| compound | symmetry | case | functional | remark | result | measured |
|---|---|---|---|---|---|---|
| InSnSiAs | R3m | temperature: 300 | r²SCAN+rVV10 | - | r2SCAN BTE lattice thermal conductivity along c at 300 K 28.85 W m-1 K-1 | - |
| R-3 YI3(0001) on C2/c MgGeO3(110) | - | - | r²SCAN+rVV10 with HSE06 band edges | - | valence band offset (YI$_3$ relative to MgGeO$_3$) 1.14 eV; conduction band offset (YI$_3$ relative to MgGeO$_3$) -0.0650 eV | - |
| TiV$_2$(110) surface | I4/mmm, #139 | slab: large | BEEF-vdW, on RPBE's structures | - | E$_{ads}$ of CO (BEEF-vdW) -2.60 eV | - |
| Gd$_2$HfN$_3$ | P$\bar{3}$m1, #164 | - | DFT-HSE06 | - | theoretical band gap E$_g$ 0.00 eV | - |
| CoGaMgNi | F$\bar{4}$3m, #216 | - | DFT-r2SCAN | - | maximum spin moment within an atomic sphere 1.30 μ_B | - |
| trigonal EuZn2Sb2 | P-3m1, No. 164 | - | r²SCAN+rVV10 | - | plasma energy 1.51 eV; root mean square (RMS) electron velocity on the Fermi surface 4.55 ×10⁵ m/s; ρ$_0$ × λ 110 ×10⁻¹⁶ Ω m²; minimum plasma energy ħω_p 0.86 eV; largest principal value of ω$_p$ 1.75 eV; resistivity–mean free path product along the best axis 88.7 ×10⁻¹⁶ Ω m² | - |
| Ag2Zn2Ga5 | P-1 | - | DFT-r2SCAN | - | worst-axis ρ$_{0λ}$ 19.0 ×10⁻¹⁶ Ω m² | - |
| AgF$_5$Rh | C2/c, #15 | - | DFT-r2SCAN | - | 300 K effective density of valence-band states N$_V$ 1.6e+20 cm⁻³; E(VB) − E(VB−1) in the spin channel of the valence-band maximum 0.14 eV; splitting between the highest spin-up and highest spin-down valence states 0.28 eV | - |
| Ni$_3$Pt | Pmmn, #59 | - | r²SCAN with spin–orbit coupling | - | orbital moment per Pt atom (M ∥ c) 0.100 μ_B; μ$_{orb}$ of Pt (spins ∥ a) 0.100 μ_B | - |
| CrPSc | P$\bar{6}$2m, #189 | - | DFT-r2SCAN | - | average Bader charge of Sc 1.51 e; average Bader charge of Cr 0.37 e; average Bader charge of P -1.88 e | - |
| O$_3$Sn$_2$ | R$\bar{3}$, #148 | - | GW (G0W0@r²SCAN) | - | theoretical smallest direct gap 4.27 eV; quasiparticle residue at the top of the valence band 0.79; Z factor at the conduction band edge 0.81; theoretical energy gap including spin-orbit interaction 3.99 eV; theoretical spin-orbit-corrected direct band-gap energy 4.25 eV | - |
| Y2MoO3(SeO3)3 | P-1 | interstitial Mo, in the growth that favours it most | r²SCAN with HSE06 band edges | - | formation energy (charge 0, Fermi level at VBM) 6.76 eV; formation energy (charge -1, Fermi level at VBM) 10.27 eV; formation energy (charge -3, Fermi level at VBM) 17.96 eV; formation energy (charge -4, Fermi level at VBM) 22.35 eV | - |
| CaGeO$_6$Se | P$\bar{3}$1c, #163 | at a temperature of 300 K | DFT-r2SCAN | - | cubic anharmonic force as a percentage of the harmonic force at classical thermal displacements 11; four-phonon share of heat-carrying phonon scattering in per cent 3; percentage of lattice thermal conductivity from wave-like tunnelling 3 | - |
| Li$_3$O$_4$Sb | P2/c, #13 | terbium dopant on a lithium site (Tb$_{Li}$), Wyck. 2e, frac. coords 0 0.07 0.25, defect's lowest-energy growth limit | r²SCAN with HSE06 band edges | - | formation energy for E$_F$ in the middle of the band gap 0.16 eV | - |
| Cl$_6$HfHg$_3$S$_2$ | P2$_1$/c, #14 | bromine dopant on a chlorine site (Br$_{Cl}$) (site 2 of 3), sublattice concentration 1/24 | DFT-HSE06 | - | theoretical widest gap in the density of states around E$_F$ 4.073 eV; theoretical highest occupied to lowest unoccupied eigenvalue gap 4.073 eV | - |
| HfMoN$_2$ | Pnma, #62 | - | DFT-r2SCAN | - | first-neighbor distance r(Mo–N) 2.11 Å; first-neighbor distance r(Hf–N) 2.24 Å | - |
| CaSnF6 | R-3 | - | GW (G0W0@r²SCAN) | - | theoretical smallest direct gap 10.91 eV; quasiparticle residue at the top of the valence band 0.81; Z factor at the conduction band edge 0.88; theoretical energy gap including spin-orbit interaction 10.90 eV; theoretical spin-orbit-corrected direct band-gap energy 10.90 eV | - |
| ordered ferroelectric HfO$_4$Zr | - | sodium diffusing interstitially, 1+ charge state | RPA+ on r²SCAN's orbitals | this method missed its lab check | energy barrier to migration along [1 0 0] 2.16 eV | - |
| BiK$_3$Pu$_3$S$_8$ | R$\bar{3}$m, #166 | - | DFT-HSE06 | - | theoretical bandgap E$_g$ for a single spin orientation 3.38 eV | - |
| Ba$_{12}$Ga$_3$O$_4$ | Im$\bar{3}$, #204 | - | r²SCAN+rVV10 | - | number of 5p electrons per barium atom in filled states 5.9; occupied Ba 5p band centre relative to E$_F$ -14.14 eV; number of 4s electrons per gallium atom in filled states 1.6; occupied Ga 4s band centre relative to E$_F$ -5.22 eV; number of 4p electrons per gallium atom in filled states 3.4; occupied Ga 4p band centre relative to E$_F$ -0.64 eV | - |
| Mg$_2$ScSn | P4/mmm, #123 | +2.4% equibiaxial strain in (001), other strain components zero | CHGNet 0.3.0 (machine-learned potential) | - | lowest optical-branch frequency at the BZ center (negative for an imaginary mode) 26.58 cm^-1 | - |
| FePt$_8$V$_2$ | C2/m, #12 | - | DFT-r2SCAN | - | Bader volume averaged over V sites 9.0 Å3; Bader volume averaged over Fe sites 9.8 Å3; Bader volume averaged over Pt sites 16.7 Å3 | - |
| TbAsSe | Pnma | - | DFT-r2SCAN | - | reflectance (λ = 450 nm) 34 %; reflectance (λ = 550 nm) 43 %; reflectance (λ = 633 nm) 47 %; reflectance (λ = 650 nm) 46 % | - |
| Ag2ZnSiS4 | Pc | - | SCAN0 | - | theoretical direct gap E$_g$,dir 4.002 eV | optical gap = 3.28 eV (at an unstated temperature, by diffuse reflectance spectroscopy) |
| orthorhombic AuSn$_4$ (010) on cubic CdTe (100) | - | - | r²SCAN+rVV10 | this method failed a lab check: work of separation | W$_{sep}$ 0.47 J m-2 | - |
| ZrPt2S2Te4 | P3m1 | - | r²SCAN+rVV10 | - | lowest optical-branch frequency at the BZ center (negative for an imaginary mode) 24.42 cm^-1 | - |
| Ir$_2$Rh | P$\bar{3}$m1, #164 | - | PBEsol+DMFT | - | maximum long-time d-shell magnetic moment in the paramagnetic phase 0.104 μ_B; largest equal-time local magnetic moment of any d shell 1.289 μ_B; quasi-particle mass in units of the bare band mass 1.072 | - |
| Nb7Ru | Im-3m | +4.5% uniaxial strain along [001] | DFT-HSE06 | - | theoretical band gap E$_g$ 0.00 eV | - |
| HfO$_7$Si$_2$V | C2, #5 | neutral helium interstitial (He$_{i}$), 33-atom supercell | PBEsol+DMFT | - | maximum long-time d-shell magnetic moment in the paramagnetic phase 2.949 μ_B; largest equal-time local magnetic moment of any d shell 3.008 μ_B | - |
| Na$_3$Np$_3$S$_8$Zr | R$\bar{3}$m, #166 | - | DFT-r2SCAN | - | ΔE$_{hull}$ 13 meV per atom; E$_{coh}$ per atom 4.96 eV per atom; mass density 5.03 g/cm^3; formation enthalpy with spin-orbit coupling -1.847 eV per atom | - |
| CGa$_3$ | P$\bar{1}$, #2 | - | DFT-r2SCAN | - | heat of formation 0.04 eV per atom | - |
| AsNb$_8$P$_7$ | Cmm2, #35 | neutral antisite arsenic on the niobium sublattice (As$_{Nb}$) (site 2 of 5), 32-atom supercell | OFR2 | - | DOS near E$_F$ (about ±0.4 eV) 0.367 states/eV per atom | - |